Computed values

calcium carbodiimide [R-3m], on the lattice of CdCN2; GGA-PBEsol; lowest optical-branch frequency at the BZ center (negative for an imaginary mode): 284.5 cm⁻¹
sodium tantalum oxide [R3m]; r²SCAN, of the electrons alone, at long wavelengths; refr. index: 2.139; refractive index anisotropy (Δn): 0.014
BN [F-43m], at 4 GPa; PW91; average volume per atom: 6 Å3/atom; vs experiment: BN (F-43m) at ambient pressure: volume = 5.91 Å³/atom (diffraction)
Ti4CN2 [I4/mmm]; r²SCAN; calculated band gap: 0.0 eV
AgHg2GaTe4 [Cm]; HSE06+D3; average volume per atom: 31 Å3/atom
Mn2F5 [Pc]; r²SCAN+U; energy of the lowest non-altermagnetic order relative to the lowest altermagnetic order: 15.2 meV per magnetic atom; avg. altermagnetic splitting ΔE_avg: 0.007 eV; largest altermagnetic band splitting: 0.02 eV
SbNbSe4 [P2/m]; PBE+D3(BJ); DOS within ~0.2 eV of E_F: 0.208 states/eV per atom; G_VRH: 27.01 GPa; VRH Young's modulus: 65.85 GPa
cubic perovskite BaNbO3 [Pm-3m], wavelength: 633, thickness: 10; GGA-PBEsol; minimum plasma frequency over polarization directions: 4.78 eV; photon-energy span of the optically clear window above the lowest-lying plasmon mode: 0.42 eV; spectral reflectance at 633 nm: 60 %; −ε′/ε″ (633 nm): 1.77; CIE 1976 lightness (L*): 37; red–green coordinate a*: 57